Compound & Symmetry & System & Theory & Remark & Result & lab value \\
\hline
Tl3Sm2ErSe6 & C2/m & - & r2SCAN+rVV10 & 4f levels left out & theoretical lowest direct bandgap 1.94 eV; theoretical electronic band gap E$_g$ with SOC included 1.34 eV; theoretical direct gap E$_g$,dir with spin-orbit coupling included 1.75 eV & - \\
Ta4VGe3 & I4/mcm & - & r2SCAN meta-GGA & - & V/N 15.8 Å3/atom & - \\
C54 TiSi$_2$ & - & uniaxial [100] strain of +2.4% & HSE06 hybrid DFT & - & lowest zone-centre optic mode frequency (negative when imaginary) 179.5 1/cm & - \\
Bi$_2$NiGaO$_6$ & R3 & at 300 kelvin & r2SCAN+U & - & κ$_L$,a 4.5 W/m-K; κ$_L$,b 4.5 W/m-K; lattice thermal conductivity along the c axis 4.3 W/m-K & - \\
ScIn & P4/mmm & - & r2SCAN meta-GGA & - & maximum spin moment within an atomic sphere 0.40 μ_B & - \\
Li$_2$MnBr$_6$ & R$\bar{3}$ & - & HSE06 hybrid DFT & - & theoretical VBM–CBM gap 1.11 eV & - \\
Sc$_3$Hf$_2$ZrN$_6$ & C2/m & - & r2SCAN meta-GGA & - & Drude plasma energy ħΩ_p 6.26 eV; Fermi-surface rms average of v$_F$ 8.74 ×10⁵ m/s; bulk resistivity × electron mean free path 11.4 ×10⁻¹⁶ Ω m²; ω$_p$,min 6.18 eV; maximum plasma frequency 6.40 eV; ρλ product along the best axis 10.9 ×10⁻¹⁶ Ω m² & - \\
Y$_2$MgNi & P4/mmm & - & r2SCAN meta-GGA & - & G-modulus 26.6 GPa; E 68.9 GPa; ν 0.29; volumetric mass density 4.61 g/cm^3; incompressibility K 53.4 GPa; A$_U$ 1.1 & - \\
CsLiMo$_3$O$_{10}$ & Pnma & - & r2SCAN meta-GGA & - & valence-band separation E$_{v1}$ − E$_{v2}$ 0.00 eV & - \\
Ca$_2$Al$_2$SiO$_7$ & P2$_1$ & - & r2SCAN meta-GGA & - & frequency ω of the strongest infrared-active mode 818 1/cm; intensity of the strongest infrared line 597 km/mol; sum of infrared (IR) band intensities 7501 km/mol; frequency of the highest polar LO mode 1061 1/cm & - \\
hexagonal HfB$_2$ & - & +2.25% (10$\bar{1}$0) biaxial strain & GGA-PBEsol & - & lowest zone-centre optic mode frequency (negative when imaginary) 412.6 1/cm & - \\
PdAlSi & F-43m & (110) surface & r2SCAN meta-GGA & - & specific surface energy 1.41 J/m2 & - \\
CrFeNi & I4mm & - & r2SCAN meta-GGA & - & reflectivity (450 nm) 55 %; reflectivity (550 nm) 59 %; reflectivity (633 nm) 61 %; reflectivity (650 nm) 62 % & - \\
Hf$_2$S & P6$_3$/mmc & uniaxial [11$\bar{2}$0] strain of +2.4% & GGA-PBEsol & - & lowest zone-centre optic mode frequency (negative when imaginary) 74.39 1/cm & - \\
C$_6$H$_4$CuN$_2$O$_{10}$ & C2/c & - & r2SCAN+U+rVV10 & - & E above hull 459 meV per atom; volumetric mass density 2.47 g/cm^3 & - \\
KNiPO$_4$ & Pna2$_1$ & - & r2SCAN+U & - & theoretical E$_g$ (nonpolar reference) 3.36 eV & - \\
Th3P4-type La$_3$Se$_4$ & - & - & HSE06 hybrid DFT & - & enthalpy of formation -2.24 eV/atom & formation enthalpy = -1340 kJ/mol (298 K) \\
K6H2ClF3 & C2/m & - & r2SCAN meta-GGA & - & DOS effective mass m$_d$* of the conduction band 0.91 m_0; effective density of states in the conduction band at 300 K 2.2e+19 cm^-3; energy separation between the two lowest conduction bands 0.70 eV; m$_h$ 8.2 m_0; density of states effective mass of holes 16 m_0; N$_V$ (300 K) 1.6e+21 cm^-3 & - \\
Y$_4$Ni$_2$SnGe$_4$ & C2/m & - & r2SCAN meta-GGA & - & stiffness matrix element C$_{44}$ 62.5 GPa; stiffness matrix element C$_{55}$ 43.3 GPa; stiffness matrix element C$_{66}$ 56.5 GPa; stiffness matrix element C$_{15}$ -9.3 GPa; stiffness matrix element C$_{25}$ 0.0 GPa; stiffness matrix element C$_{35}$ 4.0 GPa & - \\
α-ZnP2O6 & C2/c & at 600 K & r2SCAN meta-GGA & - & median heat-carrier speed in the most thermally conductive direction 2.8 km/s; median heat-carrier lifetime in the most thermally conductive direction 0.49 ps & - \\
AgPdF$_3$ & P2$_1$/m & - & r2SCAN meta-GGA & - & electron effective mass at 8° from [10$\bar{1}$] 1.3 m_0; effective electron mass in the b direction 1.6 m_0; electron effective mass at 14° from [101] 5.1 m_0 & - \\
a-TiO$_2$ & - & S$_{\mathrm{Ti}}$ defect, average over sites & HSE06 hybrid DFT & this method missed its lab check; a learned potential made the glass; only 2 of 6 sites gave a value & unrelaxed charge transition level from E$_{VBM}$, -1 → 0 in the -1 geometry 1.35 eV; E$_c$ − E$_{vert}$(-1→0) 2.88 eV & - \\
I41/amd TiO2(101) on Fm-3m PbSe(110) & - & - & r2SCAN+rVV10 with HSE06 band edges & - & valence band offset of TiO$_2$ with respect to PbSe -3.42 eV & - \\
Mg$_4$Pd$_2$Pt & R$\bar{3}$m & - & r2SCAN meta-GGA & - & V/N 17.6 Å3/atom & - \\